Simulation summary

PbZn₃Ga₂O₈ in C2/m, monoclinic
functional: r2SCAN
formation energy per atom: -1.6 eV per atom

thenardite-type silver sulphate
functional: r2SCAN
magnetic moment: 0.0 μB per atom

Ga₃AsP₂ in I4̄m2, tetragonal
functional: HSE06
theoretical bandgap energy: 2.1 eV

AgAu₅ in P4/mmm, tetragonal
functional: r2SCAN
theoretical bandgap energy: 0.0 eV

Li₄SrP₂ in R3̄m, rhombohedral
functional: LAK
theoretical bandgap energy: 1.7 eV

CuGaGeS₄ in I4̄, tetragonal
functional: HSE06
theoretical lowest direct bandgap: 2.88 eV

bulk Janus 2H-MoSSe, +2% (0001) biaxial strain, out-of-plane dimension fixed
functional: PET-MAD-S 1.6+D3(BJ) (machine-learned potential)
strain energy E_s: 10.28 meV/atom
⟨σ_∥⟩ (tension positive): 4.043 GPa

SiGe in Pmma, orthorhombic
functional: PET-OMat-S (machine-learned potential)
lowest ω_opt(Γ) (< 0 if imaginary): 101.9 cm-1

NbMoCo6 in P4/mmm
functional: RPBE
magnetic moment: 0.2 μB per atom

antifluorite magnesium plumbide
functional: LDA
remark: without LO-TO splitting
ω_max(Γ): 212 cm-1

BiMgO₂Br in P4mm, tetragonal
functional: HSE06
theoretical bandgap energy: 3.3 eV

anti-Ruddlesden–Popper Ca₄As₂O in I4/mmm, tetragonal
functional: PBE
calculated density: 3.37 g/cm^3
E_hull (compound itself excluded from the hull): -60 meV/atom
cohesion energy: 4.10 eV per atom

strontium fluoroberyllate in P2₁/c, monoclinic
functional: r2SCAN
theoretical bandgap energy: 8.7 eV

rubidium dichloroiodide in R3̄m, rhombohedral, fixed CsICl₂ cell
functional: r2SCAN
average nearest-neighbor distance ⟨d_NN⟩: 2.836 Å
⟨d_NN⟩ (Rb site, 8-fold coordination): 3.685 Å

YRu₂RhB₂ in Cmmm, orthorhombic
functional: r²SCAN, from the Fermi surface
average plasma frequency: 4.21 eV

La₂Pd₂Sn in P4/mbm, tetragonal
functional: PBE
formation energy per atom: -0.9 eV per atom

K₃TlF₄ in Pm3̄m, cubic
functional: HSE06
calculated density: 4.07 g/cm^3

BaSeCl₆ in R3̄m, rhombohedral
functional: r²SCAN+rVV10
atomic volume: 26 Å³/atom

germanium nitride in I4̄3d, cubic
functional: PBEsol
formation energy per atom: -0.1 eV per atom
experiment: Ge3N4 (phase not stated): formation enthalpy = -65.3 kJ/mol (298 K)

Ca₅Ga₂As₆ in Pbam, orthorhombic
functional: G0W0 with spin-orbit coupling
theoretical bandgap energy: 0.9 eV

Ti₃Cd₄C₂ in R3̄m, rhombohedral, non-spin-polarized
functional: r2SCAN
calculated density: 7.19 g/cm^3
cohesion energy: 4.28 eV per atom
density of states at the Fermi level: 0.28 per eV per atom

GaAlO₃ in Cm, monoclinic
functional: HSE06@PBE
theoretical bandgap energy: 5.0 eV
experiment: GaAlO3 (alloy, R-3c): band gap = 6.45 eV (film, XPS energy-loss onset)

TaMo₇N₈ in P3m1, trigonal
functional: PBE
cell parameter a: 5.761 Å
length of lattice vector c: 5.693 Å

NaTaN₂ in R3̄m, rhombohedral
functional: DD-r²SCANH with spin-orbit coupling
smallest vertical gap relative to the band gap E_g, both from DD-r2SCANH: 0.61 eV

NbNiSi in Pnma, orthorhombic
functional: r2SCAN
calculated density: 7.43 g/cm^3
E_hull (compound itself excluded from the hull): -47 meV/atom
cohesion energy: 6.01 eV per atom
density of states at the Fermi level: 0.61 per eV per atom

CuGaI₄ in P2/m, monoclinic
functional: PET-OMAD-S+D3(BJ) (machine-learned potential)
VRH shear modulus G: 12.30 GPa
E_VRH: 32.72 GPa
polycrystalline Poisson's ratio ν (Hill average): 0.330

Bi₄Ti₂SnO₁₂ in R3, rhombohedral
functional: r2SCAN
magnetic moment: 0.0 μB per atom

In7Ga3Sn in I4mm
functional: r2SCAN
magnetic moment: 0.0 μB per atom

Ti₂VC₃ in Immm, orthorhombic
functional: r2SCAN
calculated density: 5.22 g/cm^3
E_hull (compound itself excluded from the hull): 22 meV/atom
cohesion energy: 6.98 eV per atom
density of states at the Fermi level: 0.34 per eV per atom

RbAuAs2 in C2/m
functional: r²SCAN+rVV10
formation energy per atom: -0.3 eV per atom

LaBiNi₂O₆ in R3, rhombohedral
functional: r²SCAN+U
magnetic moment: 0.0 μB per atom

BiInTe₃ in R3m, rhombohedral
functional: r²SCAN+rVV10
lowest optic-mode frequency ω_opt,min: 34 cm-1
top of the phonon spectrum at Γ with the LO–TO correction applied: 158 cm-1